What is the first electron affinity of lead? It is 0.36 eV.

In the gas phase, hafnium has a first electron affinity of 0.18 eV as a free atom.

For silver, the first electron affinity is 1.30 eV.

Astatine's first electron affinity is 2.42 eV.

Neodymium's first electron affinity is 0.097 eV.

The first electron affinity of radon is not positive, as its atom forms no stable anion.